DFT results

Crystal & Symmetry & Method & Remark & Result & measured \\
\hline
tetragonal MgHgSi2P4 & #82 & HSE06 hybrid DFT & - & calculated Eg (direct) 2.22 eV & - \\
trigonal PoSe2 & #164 & HSE06+D3 & - & calculated Eg (direct) 0.60 eV; mass per unit volume 7.47 g/cm³; energy relative to the most stable decomposition products -64 meV/atom & - \\
tetragonal BaLa2Au2ZnSb4 & #122 & HSE06 hybrid DFT & - & calculated Eg (direct) 0.26 eV & - \\
hexagonal Cs5CdNi4F15 & #194 & HSE06 hybrid DFT & - & calculated Eg (direct) 5.96 eV & - \\
CsBaF3 & C2/c & HSE06 hybrid DFT & - & calculated Eg (direct) 7.59 eV; calculated SOC-corrected band gap 7.50 eV & - \\
cubic antiperovskite Ca3SbN & - & GW (G0W0 from r²SCAN) & - & calculated Eg (direct) 1.49 eV; QP renormalization factor Z_VBM 0.75; quasiparticle renormalization factor Z at the CBM 0.78; calculated SOC-corrected band gap 1.38 eV; calculated minimum direct band gap with spin-orbit coupling 1.38 eV & - \\
orthorhombic Li2GeO3 (lithium metagermanate) & #36 & HSEsol & - & calculated Eg (direct) 5.78 eV; mass per unit volume 3.59 g/cm³; energy relative to the most stable decomposition products 22 meV/atom & optical gap 6.0 eV, density 3.5 g/cm³ (single crystal, 293 K, ultrasonic velocity) \\
monoclinic Cs2As2OF10 & #11 & HSE06 hybrid DFT & - & calculated Eg (direct) 6.79 eV; calculated SOC-corrected band gap 6.77 eV & - \\
rhombohedral Sc3RhO6 & #148 & HSE06 hybrid DFT & - & calculated Eg (direct) 3.86 eV & - \\
monoclinic HfV3O9 & #9 & HSE06 hybrid DFT & - & calculated Eg (direct) 2.24 eV; mass per unit volume 3.56 g/cm³; energy relative to the most stable decomposition products 41 meV/atom & - \\
trigonal K3NaTe2O8 & #164 & r2SCAN meta-GGA & - & calculated Eg (direct) 3.30 eV; calculated SOC-corrected band gap 3.31 eV & - \\
β-ferrous sulfate & - & HSE06+D3 & D3 may have made this false & calculated Eg (direct) 4.01 eV & - \\
monoclinic Ba4O3F2 & #12 & HSE06 hybrid DFT & - & calculated Eg (direct) 4.49 eV; calculated SOC-corrected band gap 4.17 eV & - \\
triclinic Sc(OH)I2·5H2O & #2 & HSE06 hybrid DFT & - & calculated Eg (direct) 4.81 eV; calculated SOC-corrected band gap 4.65 eV; calculated minimum direct band gap with spin-orbit coupling 4.65 eV & - \\
Bi7Ta3O18 & P1 & HSE06 hybrid DFT & - & calculated Eg (direct) 3.85 eV; calculated SOC-corrected band gap 3.28 eV & - \\
cubic Sr3Lu2Si3O12 & #230 & HSE06 hybrid DFT & - & calculated Eg (direct) 5.21 eV & - \\
LaGdO3 & Pnma & HSE06 hybrid DFT & - & calculated Eg (direct) 6.13 eV & - \\
GaP (gallium phosphide) & - & HSE06+D3 & - & calculated Eg (direct) 3.03 eV; calculated SOC-corrected band gap 2.18 eV; mass per unit volume 4.24 g/cm³; energy relative to the most stable decomposition products -406 meV/atom & smallest direct gap 2.78 eV (zincblende, 300 K, at zone centre), band gap 2.24 eV (p-type), density 4.13 g/cm³ (theoretical density) \\
SrGaAsO & P63mc & HSE06 hybrid DFT & - & calculated Eg (direct) 2.13 eV; calculated SOC-corrected band gap 2.03 eV; mass per unit volume 4.95 g/cm³; energy relative to the most stable decomposition products -93 meV/atom & - \\
trigonal LaHfNbO6 & #163 & HSE06 hybrid DFT & - & calculated Eg (direct) 5.39 eV; calculated SOC-corrected band gap 5.38 eV; calculated minimum direct band gap with spin-orbit coupling 5.38 eV & - \\
trigonal CsRbNiH6 & #156 & r²SCAN+rVV10 & - & calculated Eg (direct) 3.58 eV & - \\
monoclinic Rb2YUTe4 & #10 & HSE06 hybrid DFT & - & calculated Eg (direct) 1.34 eV & - \\
rhombohedral UO2F2 (uranyl fluoride) & #166 & HSE06+D3 & - & calculated Eg (direct) 5.11 eV; calculated SOC-corrected band gap 4.64 eV; mass per unit volume 6.63 g/cm³; energy relative to the most stable decomposition products -152 meV/atom & density 6.37 g/cm³ (computed from X-ray data) \\
monoclinic Li3YMn2Zr2N6 & #7 & HSE06 hybrid DFT & - & calculated Eg (direct) 1.40 eV & - \\
cinnabar mercury telluride & - & GW (G0W0 from r²SCAN) & - & calculated Eg (direct) 1.21 eV; QP renormalization factor Z_VBM 0.76; quasiparticle renormalization factor Z at the CBM 0.78; calculated SOC-corrected band gap 0.94 eV; calculated minimum direct band gap with spin-orbit coupling 1.01 eV & HgTe (zincblende, F-43m): band gap 0.0 eV (298 K, zero-gap, direct) \\
RbGe3TaO9 & P-6c2 & HSE06 hybrid DFT & - & calculated Eg (direct) 5.65 eV; calculated SOC-corrected band gap 5.53 eV; calculated minimum direct band gap with spin-orbit coupling 5.64 eV & - \\
2H-zinc selenide & - & HSE06 hybrid DFT & - & calculated Eg (direct) 2.51 eV; calculated SOC-corrected band gap 2.37 eV & band gap 2.87 eV (at 15 K, by transmission spectroscopy, on a single crystal), band gap 2.83 eV (wurtzite, 300 K, direct) \\
Hg2(H4TeO6)(H6TeO6)·2H2O & P-1 & r²SCAN+rVV10 & - & calculated Eg (direct) 3.53 eV; calculated SOC-corrected band gap 3.47 eV & - \\
hexagonal Sr3GaN3 & #176 & r2SCAN meta-GGA & - & calculated Eg (direct) 0.98 eV & - \\
monoclinic PbTi2O6 & #12 & HSE06 hybrid DFT & - & calculated Eg (direct) 2.70 eV; mass per unit volume 6.18 g/cm³; energy relative to the most stable decomposition products 33 meV/atom & - \\
tetragonal Ag4SiO4 (silver orthosilicate) & #86 & HSE06 hybrid DFT & - & calculated Eg (direct) 2.41 eV; calculated SOC-corrected band gap 1.85 eV & - \\
C14H14IN3O3S & P-1 & HSE06 hybrid DFT & - & calculated Eg (direct) 3.60 eV; calculated SOC-corrected band gap 3.60 eV; calculated minimum direct band gap with spin-orbit coupling 3.60 eV & - \\